Calculated properties

GeSe₃Si (space group #12) was studied in r2SCAN+rVV10, where its modulus of rigidity (G) equals 16.3 GPa, its Young's modulus E equals 40.3 GPa, its lateral contraction ratio ν equals 0.24, its volumetric mass density equals 4.45 g/cc, its bulk modulus of elasticity equals 20.5 GPa and its universal anisotropy index (5G_V/G_R + K_V/K_R − 6) equals 4.1. ScNbAl4 (space group F-43m) was studied in r2SCAN, where its modulus of rigidity (G) equals 103 GPa, its Young's modulus E equals 242 GPa, its lateral contraction ratio ν equals 0.17, its volumetric mass density equals 4.07 g/cc, its bulk modulus of elasticity equals 122 GPa and its universal anisotropy index (5G_V/G_R + K_V/K_R − 6) equals 0.01. LuCrB4 (space group Pbam) was studied in r2SCAN, where its modulus of rigidity (G) equals 218 GPa, its Young's modulus E equals 487 GPa, its lateral contraction ratio ν equals 0.12, its volumetric mass density equals 7.95 g/cc, its bulk modulus of elasticity equals 211 GPa and its universal anisotropy index (5G_V/G_R + K_V/K_R − 6) equals 0.07. Gd2O3 (space group R-3m) was studied in r2SCAN, where its modulus of rigidity (G) equals 32 GPa and its Young's modulus E equals 89 GPa. Experimentally, Gd2O3 (C2/m) has a shear modulus of 58.8 GPa (polycrystal, room-temperature moduli extrapolated linearly to zero porosity). Experimentally, Gd2O3 (phase not stated) has a Young's modulus of 124 GPa (ceramic, containing about 2% Tb, sintered at 1500 C). SnSiO4 (space group P3121) was studied in r2SCAN, where its modulus of rigidity (G) equals 17 GPa and its Young's modulus E equals 43 GPa. Within r2SCAN, CrNb₁₅O₁₃ (space group #123) is found to have a modulus of rigidity (G) of 127 GPa and a Young's modulus E of 323 GPa. Within r2SCAN, Cr₂Mn₆Nb₃Zr (space group #8) is found to have a modulus of rigidity (G) of 87 GPa and a Young's modulus E of 205 GPa. Within r2SCAN+rVV10, AsBa₂MgP (space group #36) is found to have a modulus of rigidity (G) of 24.7 GPa, a Young's modulus E of 61.5 GPa, a lateral contraction ratio ν of 0.25, a volumetric mass density of 4.30 g/cc, a bulk modulus of elasticity of 40.2 GPa and a universal anisotropy index (5G_V/G_R + K_V/K_R − 6) of 0.33. Ag₂RuV (space group #129) was studied in r2SCAN, where its modulus of rigidity (G) equals 58.4 GPa, its Young's modulus E equals 154 GPa, its lateral contraction ratio ν equals 0.32, its volumetric mass density equals 9.89 g/cc, its bulk modulus of elasticity equals 140 GPa and its universal anisotropy index (5G_V/G_R + K_V/K_R − 6) equals 0.53. Within r2SCAN+D4, antimony(III) oxide fluoride (space group #19) is found to have a modulus of rigidity (G) of 11 GPa and a Young's modulus E of 26 GPa. BaIr2Zn3 (space group P6/mmm) was studied in r2SCAN, where its modulus of rigidity (G) equals 40.3 GPa and its Young's modulus E equals 107 GPa. AsBiLa₃O (space group #11) was studied in r2SCAN+rVV10, where its modulus of rigidity (G) equals 32.4 GPa, its Young's modulus E equals 80.9 GPa, its lateral contraction ratio ν equals 0.25, its volumetric mass density equals 6.52 g/cc, its bulk modulus of elasticity equals 53.1 GPa and its universal anisotropy index (5G_V/G_R + K_V/K_R − 6) equals 0.71. Within r2SCAN+U, Cr₃O₈Sr₂Y (space group #123) is found to have a modulus of rigidity (G) of 81.3 GPa, a Young's modulus E of 207 GPa, a lateral contraction ratio ν of 0.27, a volumetric mass density of 5.37 g/cc, a bulk modulus of elasticity of 148 GPa and a universal anisotropy index (5G_V/G_R + K_V/K_R − 6) of 0.69. Within r2SCAN, AsRaRb (space group #216) is found to have a modulus of rigidity (G) of 9 GPa and a Young's modulus E of 25 GPa. Within r2SCAN, Al₁₀Fe₂Th (space group #63) is found to have a modulus of rigidity (G) of 83.7 GPa, a Young's modulus E of 197 GPa, a lateral contraction ratio ν of 0.18, a volumetric mass density of 4.99 g/cc, a bulk modulus of elasticity of 101 GPa and a universal anisotropy index (5G_V/G_R + K_V/K_R − 6) of 0.04. Within r2SCAN, Co21In2B6 (space group Fm-3m) is found to have a modulus of rigidity (G) of 71 GPa and a Young's modulus E of 192 GPa.